First-principles data

γ-TiAl (space group P4/mmm), (110) surface, 8.0 Å film by PBE -> surface energy 1.66 J/m²
HfTiN2 (space group I41/amd) by PBEsol -> logarithmic mean energy of the phonons that couple 26.5 meV, London penetration depth without defects 36 nm, coherence length without defects 48 nm, spread of the superconducting gap over the Fermi surface 38 %, product of λ and the phonons' mean square energy 1075 meV²
A15 Nb$_3$Sn (space group #223), +1.5% biaxial strain in the (001) plane, other dimensions held by LDA -> density of states within about 0.2 eV of the Fermi level 1.409 states/eV per atom
hexagonal YbBeSn intermetallic (space group #186) by r2SCAN -> bulk modulus 61 GPa
K2O6BrCl (space group R3m) by PBEsol -> mean electronic relative permittivity 2.707, long-wavelength refractive index (mean over directions) 1.645, birefringence (extraordinary less ordinary index) -0.139
monoclinic lithium iron oxide Li$_2$FeO$_3$ (space group #5) by r2SCAN -> largest atomic moment 3.72 μB, magnetisation 0.00 T, lead of parallel spins over the best other order -70 meV per magnetic atom
rhombohedral B$_4$Fe$_3$LaO$_{12}$ (space group #155), -0.75% biaxial strain in the (0001) plane by PBEsol+U (remark: not the ground state) -> largest spin moment on one atom 4.250 μB
rhombohedral Ti$_3$Ta$_3$Al$_2$ intermetallic (space group #155) by EAM (force field) -> lowest optical phonon at the zone centre (negative if imaginary) 62.01 cm⁻¹
tetragonal magnesium zinc telluride Mg$_2$ZnTe$_3$ (space group #119) by PBEsol -> hole mass (harmonic mean over directions) 0.326 m_e, shear modulus (Hill average) 14.41 GPa, Young's modulus (Hill average) 38.63 GPa, elastic constant C11 64.57 GPa, elastic constant C12 21.68 GPa
trigonal BNZn (space group #164) by r2SCAN+rVV10 -> least plasma energy over polarisations 0.01 eV, share of sunlight that a flat surface absorbs 47 %, plasmonic quality −ε1/ε2 at 633 nm 0.00, reflectance at 633 nm 26 %
trigonal ClRhTe (space group #164), (0001) face by r2SCAN+rVV10 -> surface energy 0.13 J/m²
cubic RuSeTe (space group #198) by r2SCAN -> volume 20.0 Å³ per atom
hexagonal zirconium iridium boride Zr$_5$Ir$_3$B (space group #193) by a learned potential, quasi-harmonic to first order, on a structure that the potential relaxed and DFT didn't -> mean linear thermal expansion at 300 K by a learned potential 8.3 10⁻⁶/K, mean linear thermal expansion from 300 to 1000 K by a learned potential 8.7 10⁻⁶/K, mean Grüneisen parameter at 300 K by a learned potential 2.00, thermal pressure coefficient at 300 K by a learned potential 4.41 MPa/K, thermal expansion along a at 300 K by a learned potential 4.5 10⁻⁶/K, thermal expansion along b at 300 K by a learned potential 4.5 10⁻⁶/K
TlSe-type KInS2 (space group I4/mcm) by r2SCAN+rVV10 -> net magnetic moment 0.00 μB per atom
Ba2LuO3F (space group P4/nmm) by HSEsol -> volume 17.8 Å³ per atom
cubic F$_2$Hg, at 1.5 GPa by PBE -> volume 14.7 Å³ per atom [observed: F2Hg (Fm-3m) at ambient pressure: volume 14.17 Å³/atom (diffraction)]